Calculated properties

Compound; Space group; Case; Theory; Remark; Result; experimental value
NbCoAl2; P4/mmm, no. 123; -; r2SCAN; -; ρλ along the worst axis 36.3 ×10⁻¹⁶ Ω m²; -
PtCu4Au2; I4/mmm, no. 139; -; r2SCAN; -; "average Bader charge of Pt -0.55 e; average Bader charge of Cu 0.33 e; average Bader charge of Au -0.39 e"; -
Hf2FeRh; P4/mmm, no. 123; -; r2SCAN; -; compression modulus 172 GPa; -
Ga2GeO5; Pnnm, no. 58; holes; r2SCAN with spin–orbit coupling; The holes are so heavy that they may hop rather than move in bands, which the calculation assumes; "S at carrier concentration 1e+18 cm⁻³ and T = 600 K 792 uV/K; S at carrier concentration 1e+19 cm⁻³ and T = 600 K 594 uV/K; S at carrier concentration 1e+20 cm⁻³ and T = 600 K 396 uV/K; S at carrier concentration 1e+21 cm⁻³ and T = 600 K 202 uV/K"; -
Ba3P3N7; P2/c, no. 13; -; r2SCAN; -; "single-crystal elastic constant C11 208 GPa; single-crystal elastic constant C12 55.7 GPa; single-crystal elastic constant C13 61.3 GPa; single-crystal elastic constant C22 144 GPa; single-crystal elastic constant C23 53.5 GPa; single-crystal elastic constant C33 185 GPa"; -
Rb2Cd2Se2S; C2/m, no. 12; -; r2SCAN+rVV10; -; "S 3p PDOS per atom integrated over occupied states 5.4; occupied S 3p band center relative to the valence band maximum -1.12 eV"; -
Dy2Cu(SO4)2(TeO3)2; P-1, no. 2; at 600 K; r2SCAN; -; "cubic-to-harmonic force ratio in percent at classical thermal displacements 19; four-phonon scattering as a percentage of all scattering of heat-carrying phonons 24; percent of lattice heat conduction due to interband phonon tunneling 32"; -
CuRh3; I4/mmm, no. 139; -; HSE06; -; lowest Γ-point phonon frequency excluding acoustic modes (imaginary reported as negative) 176.6 cm-1; -
MnTi2O5; Cmcm, no. 63; -; HSE06; -; "ε∞ 4.81; real part of the refractive index 2.19; birefringence magnitude 0.114; normal-incidence reflectance below the band gap 0.140; electronic contribution to the polarizability 12.7 Å³ per formula unit"; -
Sc3TiNi8; R3m, no. 160; -; r2SCAN; -; "Sc 3d PDOS per atom integrated over occupied states 2.0; DOS-weighted average of E − EF over occupied Sc 3d states -2.42 eV; Ti 3d PDOS per atom integrated over occupied states 2.9; DOS-weighted average of E − EF over occupied Ti 3d states -2.09 eV; Ni 3d PDOS per atom integrated over occupied states 8.8; DOS-weighted average of E − EF over occupied Ni 3d states -2.22 eV"; -
NbRh4Pt2; P1, no. 1; -; r2SCAN; -; "Fermi-level DOS projected onto Nb 4d orbitals (per eV per Nb atom) 0.43; Fermi-level DOS projected onto Rh 4d orbitals (per eV per Rh atom) 1.37; Fermi-level DOS projected onto Pt 5d orbitals (per eV per Pt atom) 0.85"; -
NdZn (110) (Pm-3m) on top of AlGa3N4 (010) (Cm) [wurtzite (11-20)]; -; -; r2SCAN+rVV10; this method failed a lab check: work of separation; work of separation 1.99 J m-2; -
AgCrTeO6; Cc, no. 9; -; r2SCAN; -; "absolute value of the spin moment μS at the Ag site (SOC included) 0.39 μB; absolute value of the spin moment μS at the Cr site (SOC included) 1.59 μB"; -
Sr2Pt3Si5; Ibam, no. 72; -; r2SCAN; -; compression modulus 119 GPa; -
double perovskite Sr2CrSbO6; C2/m, no. 12; -; r2SCAN+U; -; "G-modulus 70.2 GPa; elastic modulus (E) 185 GPa; Poisson ratio 0.32; density ρ 6.03 g/cm^3; K 171 GPa; elastic anisotropy index Aᵁ 1.6"; -
AgAl(SeO3)2; Pna21; -; r2SCAN; -; calculated min. direct gap 3.89 eV; -
VO2 (vanadium(IV) oxide); Pmn2_1, no. 31; -; r2SCAN+U; -; volume 10 Å³ per atom; VO2 (P21/c): volume = 9.84 Å³/atom (diffraction)
BiOBr/In2Se3-oct vdW heterojunction; -; -; r2SCAN+rVV10; -; "interlayer binding energy 11.45 meV/Å^2; d_interlayer 3.456 Å; interface dipole potential step -0.072 eV"; -
Sr2PtZn; Amm2; -; r2SCAN; -; formation enthalpy -0.6 eV atom⁻¹; -
Al3N2P; P3m1, no. 156; +3% shear strain between [0001] and [11-20]; LDA; -; N(E) within ~0.4 eV of EF 0.056 states/eV per atom; -
La2Pt3InSi4; C222, no. 21; -; PBEsol; -; N(E) within ~0.4 eV of EF 0.315 states/eV per atom; -
YScIr2Ge4; Immm, no. 71; -; r2SCAN; -; "single-crystal elastic constant C44 70.2 GPa; single-crystal elastic constant C55 39.6 GPa; single-crystal elastic constant C66 55.3 GPa"; -
La2CuAu3Si4; P-4m2, no. 115; -; r2SCAN; -; "real part of the dielectric constant at a wavelength of 633 nm 5.3; imaginary permittivity ε″ at 633 nm 18"; -
TmNi4Cd; F-43m, no. 216; -; r2SCAN; -; "Drude plasma frequency 3.77 eV; √⟨v_F²⟩ 3.43 ×10⁵ m/s; ρλ 12.3 ×10⁻¹⁶ Ω m²"; -
NaPdCl4; P2_1/c, no. 14; -; r2SCAN+rVV10; -; "single-layer thickness (outermost atoms, center to center) 2.75 Å; interlayer distance in the bulk crystal 5.50 Å; minimum interlayer atom–atom distance 3.39 Å"; -
SrCeP2; R-3m; -; r2SCAN+rVV10; -; "m*_DOS (electrons) 21 m₀; CB effective density of states at room temperature 2.3e+21 per cm³; energy difference between the first and second conduction bands 0.06 eV; mh 1.3 m₀; hole density-of-states effective mass 2.2 m₀; Nv at room temperature 8.1e+19 per cm³"; -
monoclinic copper germanium sulphide; -; -; optB88-vdW; -; formation enthalpy -0.4 eV atom⁻¹; formation enthalpy = -213.7 kJ/mol, or -0.3691 eV/atom (298 K, EMF)
WN (0001) (P-6m2)/CsPbF3 (100) (Pm-3m) contact; -; -; r2SCAN+rVV10 with HSE06 band edges; this method failed a lab check: a barrier's change between two metals on one substrate; "Ec − EF at the interface 1.43 eV; EF − Ev at the interface 1.33 eV"; -
AgTeO4; P2_1/c, no. 14; at 600 K; r2SCAN; -; "κL,a 4.0 W/(m·K); lattice thermal conductivity κl in the b direction 5.8 W/(m·K); lattice thermal conductivity κl in the c direction 8.6 W/(m·K)"; -
SrTcTeO6; P312, no. 149; -; r2SCAN; -; total magnetic moment per atom 0.0 Bohr magnetons per atom; -
Al7N3Sb4; R3, no. 146; on the lattice of Ga7N3Sb4; PBEsol; -; lowest Γ-point phonon frequency excluding acoustic modes (imaginary reported as negative) 71.32 cm-1; -
HfTe3 (hafnium tritelluride); P2_1/m, no. 11; at 600 K; r2SCAN+rVV10; -; "median mean free path (MFP) of heat-conducting phonons 15 nm; v_median of heat-carrying phonons 1.7 km s⁻¹; median phonon scattering time for heat-carrying modes 7.9 ps"; -